First-principles data

Task: estimate the HSE06 result for trigonal RbNaPtC$_{2}$ (P$\bar{3}$m1).
Answer: calculated smallest valence-to-conduction band separation at the same k-point 1.08 eV

Q: What does HSE06 give for tetragonal LiScMg$_{2}$Si$_{2}$ (P$\bar{4}$m2)?
A: The calculated smallest valence-to-conduction band separation at the same k-point is 1.44 eV.

Experimentally, HfN (Fm-3m) has a volume of 11.53 Å³/atom (diffraction).
Q: What does r²SCAN give for δ-hafnium(III) nitride?
A: The mean atomic volume is 12 Å^3/atom.

Task: estimate the PBE result for rhombohedral NdHfN$_{2}$ (R$\bar{3}$m).
Answer: volumetric mass density 10.38 g cm⁻³, signed distance to the hull of all other phases (positive above) -63 meV atom⁻¹ and DOS at E$_{F}$ 0.25 per eV per atom

Task: estimate the PBE result for cubic GdMgAg$_{2}$ (Fm$\bar{3}$m).
Answer: mean atomic volume 22 Å^3/atom

Q: What does r²SCAN give for rhombohedral MnFe$_{7}$ (R$\bar{3}$m)?
A: The mean atomic volume is 12 Å^3/atom.

Task: estimate the r²SCAN result for AlB2-type TiB2 (P6/mmm) (at 4.5 GPa).
Answer: electronic density of states near the Fermi level (within about 0.2 eV) 0.127 states/eV per atom, directionally averaged bare plasma frequency 3.742 eV, Drude plasma frequency for light polarized in the basal plane 3.838 eV, free-carrier plasma energy in the c direction 3.544 eV, mean ρ$_{0}$ × λ over crystal directions 22.50 10⁻¹⁶ Ω m² and resistivity–mean free path product in the basal plane 20.64 10⁻¹⁶ Ω m²

Task: estimate the r2SCAN+rVV10 result for orthorhombic RbZnScTe$_{3}$ (Cmcm).
Answer: E$_{f}$ -1.2 eV per atom

Task: estimate the r²SCAN result for orthorhombic TaFeGe (Ima2) (no spin).
Answer: volumetric mass density 12.35 g cm⁻³, cohesive energy (E$_{coh}$) 5.62 eV per atom and DOS at E$_{F}$ 0.63 per eV per atom

In the lab, BaFeF5 (phase not stated) shows a density of 4.49 g/cm³ (tetragonal, directly measured density).
Q: What does r²SCAN give for monoclinic BaFeF$_{5}$ (Cm)?
A: The volumetric mass density is 4.64 g cm⁻³ and the cohesive energy (E$_{coh}$) is 4.85 eV per atom.

Task: estimate the r²SCAN result for cubic KHg$_{2}$ (Fd$\bar{3}$m).
Answer: net magnetic moment μ 0.0 μB per atom

Q: What does a fit to the RPA's screening (on r2SCAN's bands) give for Ag2Mo2O7 (P-1)?
A: The inverse screening length μ is 1.38 Å⁻¹.

Task: estimate the r2SCAN+SOC result for the (10-10) surface of Zr3C2N (P6322) (9.7 Å film) (remark: doubtful: it includes the strain energy of another functional's geometry).
Answer: surface energy γ 2.8 J/m²

Task: estimate the PW91 result for tetragonal ordered Hf$_{0.5}$Zr$_{0.5}$C(110) (P4/mmm) (9.4 Å film) (remark: doubtful: it includes the strain energy of another functional's geometry).
Answer: surface energy γ 1.8 J/m²

Q: What does PBEsol give for a sheet of NaSbSeTe?
A: The electron affinity is 4.3 eV.

Task: estimate the r2SCAN+U result for Pb2Fe2O5 (I4/mmm).
Answer: mean atomic volume 17 Å^3/atom